Computed values

Q: What does DFT-HSE06 give for Cs2LaO6Pu (space group Fm-3m)?
A: The calculated VBM–CBM gap is 3.0 eV.

Task: estimate the r²SCAN+rVV10 result for CoGd7I12 (space group P1).
Answer: shear modulus G 13.9 GPa, Young's modulus E 35.0 GPa, transverse contraction ratio 0.25, volumetric mass density 6.09 g/cm³, bulk modulus B 23.7 GPa and universal anisotropy index A^U 0.17

Q: What does r²SCAN+rVV10 give for Al4CdS7 (space group Pmn21)?
A: The mh* along c is 3.4 mₑ, the hole effective mass along a is 3.5 mₑ and the b-axis hole effective mass is 17 mₑ.

Q: What does r²SCAN+U give for IrMnO4 (space group I41md)?
A: The interband part of Im ε(ω) at a photon energy of 3 eV is 6.4 and the interband part of Im ε(ω) at a photon energy of 5 eV is 5.3.

Task: estimate the r²SCAN+rVV10 result for RbPu3Br8 (space group Pm-3m).
Answer: net spin moment 1.4 μB/atom

Task: estimate the r²SCAN+rVV10 with HSE06 band edges result for Te vacancy in PtTeSe4 (space group C2/m) (in the growth that favours it most) (remark: further charges may be stable).
Answer: formation energy with the Fermi level at midgap 1.08 eV

Task: estimate the DFT-PBEsol result for NbSn5 (space group Pmma).
Answer: N(E) within ~0.4 eV of EF 0.485 states/eV per atom

Q: What does r²SCAN+rVV10 with HSE06 band edges give for Im-3m Fe(110) on Pca21 HfO2(110) (remark: this method failed a lab check: a barrier's change between two metals on one substrate)?
A: The n-type barrier height is 2.19 eV and the p-type barrier height is 3.85 eV.

Task: estimate the DFT-r2SCAN result for Al3Co (space group C2/m) (remark: metallic, and in good metals electrons carry most of the heat).
Answer: bulk/shear modulus ratio 1.43, longitudinal speed of sound 7.88 km/s, S-wave velocity VS 4.74 km/s, Debye sound velocity vD 5.24 km/s, Debye temperature 644 K and minimum lattice thermal conductivity 1.6 W/m·K

Task: estimate the DFT-PBEsol result for chalcopyrite copper gallium telluride.
Answer: direction-averaged hole mass mh (harmonic mean) 0.113 mₑ
Experimentally, CuGaTe2 (I-42d) has a hole mass of 0.65 m_e (powder, doped, 300 K, density-of-states mass from measured Seebeck and Hall data).

Q: What does DFT-r2SCAN give for CoNiY3 (space group C2/m)?
A: The modulus of the nickel nuclear quadrupole coupling e²Qq/h is 15.5 MHz and the highest-frequency Ni NQR line is 7.77 MHz.

Task: estimate the r²SCAN+U result for NaCaVF6 (space group P42nm).
Answer: energy above hull (E_hull) 21 meV atom⁻¹ and volumetric mass density 3.05 g/cm³

Task: estimate the DFT-r2SCAN result for half-Heusler TiCoAs (space group F-43m).
Answer: static εr 28

Q: What does HSE06 + spin-orbit coupling give for electrons in BiSbTe2S (space group R3m)?
A: The 300 K Seebeck coefficient when doped to 1e+19 carriers per cubic centimeter is -76 μV/K and the 300 K Seebeck coefficient when doped to 1e+20 carriers per cubic centimeter is -42 μV/K.

Task: estimate the r²SCAN+rVV10 result for C15H16F3NO4 (space group P-1).
Answer: number of electrons in occupied 2p states per N atom 3.4, VBM-referenced center of mass of the occupied N 2p partial DOS -6.30 eV, number of electrons in occupied 2p states per F atom 5.1 and VBM-referenced center of mass of the occupied F 2p partial DOS -6.50 eV

Q: What does r²SCAN shifted to the HSE06 gap give for Ag4Ge2HgS7 (space group Cc)?
A: The calculated onset energy in excess of the band gap Eg is 0.09 eV, the photon energy hν at the 10 per micron onset of direct absorption is 2.61 eV, the coefficient of direct absorption for 589 nm light is 5.0 per μm and the maximum theoretical PV efficiency for a 0.5-micrometer-thick absorber (direct absorption only) is 26.4 %.

Q: What does OFR2 give for AgCd2GaSe4 (space group I-42m) (in the unit cell of AgCd2InSe4)?
A: The calculated VBM–CBM gap is 0.5 eV.
Experimentally, unstrained AgCd2GaSe4 (Pmn21) has a band gap of 1.7 eV (293 K, optical absorption edge).

Q: What does DFT-r2SCAN give for Co4NbRh (space group F-43m)?
A: The μ_0M_s is 1.14 T and the Fermi-level spin polarization is -50 %.

Task: estimate the DFT-HSE06 result for orthorhombic zirconium(IV) nitride.
Answer: calculated smallest direct band-gap energy Eg,dir 1.98 eV and calculated electronic band gap Eg with SOC included 1.97 eV
In the lab, it shows a band gap of 1.8 eV (optical absorption). In the lab, Zr3N4 (cubic (c-Zr3N4), I-43d) shows a band gap of 1.6 eV.

Task: estimate the r²SCAN+rVV10 result for BaCd2SSe4Zn2 (space group P-4m2).
Answer: volume 26 Å3/atom

Q: What does DFT-r2SCAN give for Al2CuIr2ZnZr3 (space group Amm2)?
A: The shear modulus G is 62.1 GPa, the Young's modulus E is 165 GPa, the transverse contraction ratio is 0.33, the volumetric mass density is 9.17 g/cm³, the bulk modulus B is 158 GPa and the universal anisotropy index A^U is 2.5.

Q: What does derived from a search for surface states (r²SCAN) give for Au2BaO4 (space group I41/a) (remark: may differ on a face or cut of like energy)?
A: The fraction of the bulk semilocal band gap retained at the surface is 77 %.

Task: estimate the DFT-r2SCAN result for Pd6YZn (space group P4/mmm).
Answer: N(EF) 0.90 per eV per atom

Task: estimate the DFT-r2SCAN result for N4Pu2Th (space group Cmcm).
Answer: magnetic moment at the Pu site 3.58 μ_B

Task: estimate the DFT-r2SCAN result for Fe8V4Y (space group I4/mmm).
Answer: magnetic moment at the Y site -0.32 μ_B and magnetic moment at the V site -1.38 μ_B

Q: What does EAM (force field) give for Ag3Al5 (space group Amm2) (remark: doubtful: it relaxed to a cell whose proportions differ from the given one's by over 8%)?
A: The minimum optical phonon frequency ω_min at the Γ point (imaginary modes negative) is 73.62 cm⁻¹.

Q: What does BEEF-vdW give for Hf3Mo2Se9Te (space group P3m1) (pressure: 2 GPa)?
A: The volume is 23 Å3/atom.

Task: estimate the DFT-r2SCAN result for a (101)-oriented EuRu2Si2 surface (space group I4/mmm) (top layer Ru, then Si).
Answer: WF 4.5 eV

Q: What does r²SCAN+rVV10 give for AgNbS4Ta (space group P3m1)?
A: The CIELAB lightness is 63, the colour parameter a* is 1, the CIELAB b* (+ yellow, − blue) is -7 and the CIELAB chroma C* is 7.

Q: What does AMSET without the carriers' screening of phonons (r²SCAN's bands fitted to HSE06's, with spin-orbit coupling) give for PtS2 (space group P-3m1)?
A: The AMSET thermopower at n = 10¹⁹ cm⁻³ and T = 300 K is -380 μV/K, the polar optical phonon scattering rate of electrons in the pure crystal at 300 K is 3.3 per ps and the fraction of electron scattering due to polar phonons in the pure crystal at 300 K is 68 %.

Q: What does DFT-r2SCAN give for the 99Ru Mössbauer spectrum of B2Ru5TaZr2 (space group P4/mbm)?
A: The ⟨δ⟩ relative to Ru metal is -0.14 mm/s.

Q: What does DFT-r2SCAN give for GaSnV6 (space group Pm-3)?
A: The interband part of Im ε(ω) at a photon energy of 0.5 eV is 56, the interband part of Im ε(ω) at a photon energy of 0.75 eV is 53, the interband part of Im ε(ω) at a photon energy of 1 eV is 39, the interband part of Im ε(ω) at a photon energy of 1.25 eV is 35, the interband part of Im ε(ω) at a photon energy of 1.5 eV is 28 and the interband part of Im ε(ω) at a photon energy of 2 eV is 28.